Calculated properties

| Compound | Symmetry | System | observed | Functional | Remark | Result |
|---|---|---|---|---|---|---|
| MoCo<sub>4</sub>Al<sub>5</sub> | P4/mmm, No. 123 | -2.4% biaxial strain in the (001) plane | - | PBEsol | - | DOS within ~0.2 eV of E<sub>F</sub> 0.509 states/eV per atom; half-trace of the in-plane stress tensor (compression negative) -3.472 GPa |
| V<sub>2</sub>Si | I4/mcm, No. 140 | on the lattice of Ta2Si | - | r²SCAN | - | DOS within ~0.2 eV of E<sub>F</sub> 1.084 states/eV per atom |
| W2IrPt | Pmmm | - | - | HSE06 | - | DOS within ~0.2 eV of E<sub>F</sub> 0.415 states/eV per atom; mean Fermi velocity ⟨v<sub>F</sub>⟩ 6.194 10⁵ m/s |
| Fe2Pd3Au | P4/mmm | - | - | r²SCAN | - | DOS within ~0.2 eV of E<sub>F</sub> 0.688 states/eV per atom; spin polarization near the Fermi level -65.67 %; highest spin moment of any atom 3.344 μ_B |
| Sr<sub>2</sub>Ni<sub>3</sub>ZnGa<sub>4</sub> | P-4m2, No. 115 | - | - | PBEsol | - | DOS within ~0.2 eV of E<sub>F</sub> 0.663 states/eV per atom; G<sub>Hill</sub> 24.73 GPa; polycrystalline Young's modulus (Hill) 67.43 GPa; elastic stiffness c11 128.1 GPa; elastic stiffness c12 40.00 GPa; elastic stiffness c13 76.28 GPa |
| CdSr<sub>2</sub>RhO<sub>5</sub> | Immm, No. 71 | -2.25% biaxial strain in the (001) plane | - | PBEsol | - | DOS within ~0.2 eV of E<sub>F</sub> 0.222 states/eV per atom; strain energy per atom 11.99 meV per atom; half-trace of the in-plane stress tensor (compression negative) -6.202 GPa |
| Nb<sub>6</sub>MoOs | Pmmm, No. 47 | - | - | optB88-vdW | - | DOS within ~0.2 eV of E<sub>F</sub> 0.664 states/eV per atom |
| MnAu6Ag2 | C2/m | - | - | MGGAC | - | DOS within ~0.2 eV of E<sub>F</sub> 0.272 states/eV per atom; spin polarization near the Fermi level 2.26 %; highest spin moment of any atom 4.294 μ_B |
| Ba<sub>2</sub>CoAl | R3m, No. 160 | - | - | r²SCAN | - | DOS within ~0.2 eV of E<sub>F</sub> 1.149 states/eV per atom; mean Fermi velocity ⟨v<sub>F</sub>⟩ 2.074 10⁵ m/s |
| Au<sub>2</sub>AgPd<sub>3</sub>In<sub>2</sub> | C222, No. 21 | - | - | vdW-DF2 | - | DOS within ~0.2 eV of E<sub>F</sub> 0.420 states/eV per atom |
| Ti3Co2 | P4/mmm | (110) surface, 8.3 Å film | - | r²SCAN+rVV10 | doubtful | DOS within ~0.2 eV of E<sub>F</sub> 0.705 states/eV per atom; spin polarization near the Fermi level 17.45 %; highest spin moment of any atom 1.345 μ_B |
| rock-salt scandium mononitride | - | +1.5% uniaxial strain along [111] | - | LDA | - | DOS within ~0.2 eV of E<sub>F</sub> 0.035 states/eV per atom; strain energy per atom 3.126 meV per atom; uniaxial normal stress (compression negative) 6.222 GPa |
| ScPdAg | Cmcm, No. 63 | on the lattice of ScPdZn | - | PBEsol | - | DOS within ~0.2 eV of E<sub>F</sub> 0.584 states/eV per atom; intraband plasma frequency ω<sub>p</sub> (isotropic average) 4.772 eV; (ρλ)_avg over directions 11.66 10⁻¹⁶ Ω m² |
| V<sub>2</sub>WSiGe<sub>5</sub> | P1, No. 1 | -2.4% uniaxial strain along [010] | - | r²SCAN | - | DOS within ~0.2 eV of E<sub>F</sub> 0.461 states/eV per atom; strain energy per atom 7.797 meV per atom; uniaxial normal stress (compression negative) -7.327 GPa |
| Zr<sub>4</sub>HfSiN<sub>2</sub> | P-6m2, No. 187 | +2.4% biaxial strain in the (0001) plane | - | HSE12s | - | DOS within ~0.2 eV of E<sub>F</sub> 0.568 states/eV per atom |
| Y<sub>2</sub>SiSe | R-3m, No. 166 | (11-20) surface, 6.1 Å film | - | mBEEF | - | DOS within ~0.2 eV of E<sub>F</sub> 0.724 states/eV per atom |
| Sr<sub>2</sub>SnPbSi | Pm, No. 6 | +1.2% biaxial strain in the (010) plane | - | PBEsol | - | DOS within ~0.2 eV of E<sub>F</sub> 0.462 states/eV per atom; strain energy per atom 2.358 meV per atom; half-trace of the in-plane stress tensor (compression negative) 0.917 GPa |
| Sc<sub>2</sub>AuS | Cmcm, No. 63 | - | - | PBEsol | - | DOS within ~0.2 eV of E<sub>F</sub> 0.544 states/eV per atom |
| Ba<sub>3</sub>CrN<sub>3</sub> | P6<sub>3</sub>/m, No. 176 | (0001) surface, 13.5 Å film | - | OFR2 | - | DOS within ~0.2 eV of E<sub>F</sub> 0.256 states/eV per atom |
| Zn2Al2Te5 | P-3m1 | - | - | optB88-vdW | - | DOS within ~0.2 eV of E<sub>F</sub> 0.165 states/eV per atom |
| Ba<sub>2</sub>Rh | P-3m1, No. 164 | (11-20) surface, 4.4 Å film | - | r²SCAN | - | DOS within ~0.2 eV of E<sub>F</sub> 0.952 states/eV per atom |
| LaPd<sub>4</sub>Zn | F-43m, No. 216 | - | - | PBEsol | - | DOS within ~0.2 eV of E<sub>F</sub> 0.397 states/eV per atom; G<sub>Hill</sub> 28.86 GPa; polycrystalline Young's modulus (Hill) 80.85 GPa; elastic stiffness c11 179.7 GPa; elastic stiffness c12 113.3 GPa; elastic stiffness c44 26.30 GPa |
| Zr<sub>4</sub>Ir<sub>2</sub>Co | R-3m, No. 166 | -1% biaxial strain in the (0001) plane | - | r²SCAN | - | DOS within ~0.2 eV of E<sub>F</sub> 0.521 states/eV per atom; spin polarization near the Fermi level 28.93 %; highest spin moment of any atom 1.487 μ_B |
| Ta<sub>3</sub>W<sub>4</sub>Mo | P4/mmm, No. 123 | (110) surface, 6.8 Å film | - | r²SCAN+SOC | doubtful | DOS within ~0.2 eV of E<sub>F</sub> 0.858 states/eV per atom |
| La<sub>4</sub>Hf | R-3m, No. 166 | at 2 GPa | - | r²SCAN | - | DOS within ~0.2 eV of E<sub>F</sub> 1.321 states/eV per atom |
| Co2MnSn | Fm-3m | - | ordered moment = 3.6 μB (L2_1, for Mn) | LDA | - | DOS within ~0.2 eV of E<sub>F</sub> 0.340 states/eV per atom; mean Fermi velocity ⟨v<sub>F</sub>⟩ 5.087 10⁵ m/s; spin polarization near the Fermi level 67.57 %; highest spin moment of any atom 3.012 μ_B |
| CoPt<sub>3</sub> | I4/mmm, No. 139 | - | - | r²SCAN | - | DOS within ~0.2 eV of E<sub>F</sub> 1.016 states/eV per atom; mean Fermi velocity ⟨v<sub>F</sub>⟩ 3.195 10⁵ m/s; spin polarization near the Fermi level -29.82 %; G<sub>Hill</sub> 93.22 GPa; polycrystalline Young's modulus (Hill) 248.0 GPa; elastic stiffness c11 327.3 GPa |
| L10 FePt | P4/mmm | at 2 GPa | FePt (P4/mmm): ordered moment = 2.8 μB (for Fe, by neutron diffraction, on a bulk sample) | r²SCAN | - | DOS within ~0.2 eV of E<sub>F</sub> 0.562 states/eV per atom; mean Fermi velocity ⟨v<sub>F</sub>⟩ 5.801 10⁵ m/s; spin polarization near the Fermi level -54.58 %; highest spin moment of any atom 3.338 μ_B |
| V<sub>3</sub>Rh<sub>5</sub> | Amm2, No. 38 | - | - | r²SCAN | doubtful: the average over energy may be far from the value at the Fermi level itself, and can even change the other way | DOS within ~0.2 eV of E<sub>F</sub> 0.948 states/eV per atom |
| Ti2AlO | P63/mmc | - | - | r²SCAN | - | DOS within ~0.2 eV of E<sub>F</sub> 0.626 states/eV per atom; G<sub>Hill</sub> 106.3 GPa; polycrystalline Young's modulus (Hill) 263.3 GPa; elastic stiffness c11 296.5 GPa; elastic stiffness c12 79.47 GPa; elastic stiffness c13 114.7 GPa |
| SnGe | P3m1, No. 156 | - | - | WC | - | DOS within ~0.2 eV of E<sub>F</sub> 0.153 states/eV per atom |
| Ag<sub>5</sub>NiSn<sub>2</sub> | R3m, No. 160 | on the lattice of Cu5NiSn2 | - | r²SCAN | - | DOS within ~0.2 eV of E<sub>F</sub> 0.248 states/eV per atom |